According to r2SCAN meta-GGA, O3-potassium chromium disulfide has a Cr local moment of 2.85 μB and a S local moment of -0.07 μB. As measured, it has an ordered moment of 3.04 μB (for Cr, by neutron scattering).